First-principles data

At the r2SCAN shifted to the HSE06 gap level, CaAl2O4 (P2_1/m, No. 11) shows a refractive index n (λ → ∞) of 1.72, a high-frequency relative permittivity of 2.95, a 589 nm refractive index of 1.73, a long-wavelength refractive-index anisotropy of 0.023, a birefringence at a wavelength of 589 nm of 0.024 and a reciprocal dispersive power of 69. Measurements on CaAl2O4 (P21/c) find a refractive index of 1.643 (at 589 nm, single value) and a size of the birefringence of 0.02 (single crystal, at 589 nm).
According to DFT (r2SCAN), ZrAuZn (P-62m, No. 189) has a density of states at the Fermi level with spin-orbit coupling of 0.32 per eV per atom.
According to r2SCAN+rVV10, rhombohedral perovskite LaAlO3 has an atomic volume of 11 A^3/atom. When it is measured, the volume is 11.05 Å³/atom (diffraction).
At the r2SCAN+rVV10 shifted to the HSE06 gap level, Rb2ScGaBr6 (R-3, No. 148) shows an index of refraction at 589 nm for light polarized perpendicular to the c-axis of 2.03 and a c-axis refractive index at 589 nm of 1.99.
At the DFT-PBEsol level, Ni4In3Sn2Sb (P3m1) (-3.6% biaxial strain in the (0001) plane) shows an atomic volume of 18 A^3/atom.
According to DFT (r2SCAN), CuSi2N3 (Imm2, No. 44) has a crystal density of 4.60 g/cc, an energy relative to the most stable decomposition products of 148 meV per atom and a cohesive energy of 5.45 eV per atom.
At the DFT (r2SCAN) level, AgAu10Ga2 (Fmmm, No. 69) shows a Re ε_r at 633 nm wavelength of -15 and an imaginary relative permittivity (2nk) at 633 nm of 13.
According to DFT-PBEsol, Hf2Si3C5 (Imm2, No. 44) has a compression modulus of 204 GPa.